compound  symmetry  case  method  remark  result  experiment
zinc-blende BP  F-43m  -3% biaxial strain in the (111) plane  GW (G₀W₀@PBEsol)  -  calculated band gap Eg 1.56 eV  unstrained BP (F-43m): band gap = 2.0 eV (300 K)
GeZrO4  P2_1/m, no. 11  uniaxially strained by +1% along [010]  GGA-PBEsol  -  calculated band gap Eg 3.64 eV  -
ordered Hf0.5Zr0.5Se2  C2/m, no. 12  two-dimensional structure, thickness 1 layer  optB88-vdW  -  energy of cleavage 0.37 J/m2  -
calcium fluoride  Fm-3m, no. 225  -  r2SCAN meta-GGA  -  magnetic moment 0.00 μB per atom  -
Rb3CuO3  P6_3/m, no. 176  -  r2SCAN meta-GGA  -  volume per atom 22.6 Å^3/atom  -
CeYNi2P2  P-3m1, no. 164  -  r2SCAN meta-GGA  -  mass density 6.53 g cm⁻³; E_hull (compound itself excluded from the hull) -1 meV atom⁻¹; atomisation energy per atom 5.34 eV per atom; electronic DOS g(EF) 0.47 per eV per atom  -
CoSi2-contacted silicon with a type-B interface and 1/3 Bi occupancy of plane 2 at a doping level of 3×10²⁰/cm³  -  -  Ours   (PBE)  -  electron injection barrier 0.0669 eV; W_sep 2.44 J/m2; depth of the electron chemical potential in the slab's own bands 0.00 eV; log₁₀ ρc (p-type) -8.51 Ω cm²  -
diamond (C), doped with 10^19.3 cm⁻³ B, grown at 1700 °C  -  -  HSE (25% exact exchange, 33% in cubic BN) defect energies in mass action  -  log₁₀ of the hole density in cm⁻³ 17.57; log10 of the solid solubility limit in atoms/cm³ 19.82; dopant chemical potential relative to saturation -0.371 eV  -
HgTeF6  R3, no. 146  -  r²SCAN+D4  -  magnetic moment 0.00 μB per atom  -
Sr3CoO5  P63mc  -  r²SCAN+U  -  mass density 4.84 g cm⁻³; E_hull (compound itself excluded from the hull) 110 meV atom⁻¹  -
GdCu5In  Pnma  -  r2SCAN meta-GGA  the magnetic order is undecided  max. atomic moment 7.07 μ_B; volume magnetization μ0M 0.00 T; absolute value of the spin polarization at EF 0.0 %; energy of the lowest non-ferromagnetic order relative to the ferromagnetic state -1 meV per magnetic atom  -
CsTlI4  Cmcm, no. 63  -  GGA-PBE  -  mass density 3.87 g cm⁻³; E_hull (compound itself excluded from the hull) 53 meV atom⁻¹; atomisation energy per atom 2.07 eV per atom  -
6H-silicon carbide  P6_3mc, no. 186  -  r2SCAN meta-GGA  -  calculated minimum vertical band gap 3.556 eV  SiC (3C, F-43m): smallest direct gap = 5.8 eV (X5v-X1c critical point transition, assigned with band calculation, reflectivity)
In3PSb2  P3m1, no. 156  -  r²SCAN+D3(BJ)  -  electronic density of states near the Fermi level (within about 0.4 eV) 0.041 states/eV per atom  -
TaMoSe4  Cm, no. 8  two-dimensional structure, thickness 1 layer  GGA-PBE  doubtful: it includes the strain energy of another functional's geometry  energy of cleavage -0.09 J/m2  -
Cd4SSeTe2  P3m1  +2% uniaxial strain along [0001], other dimensions held  GGA-PBEsol  -  calculated band gap Eg 0.00 eV  -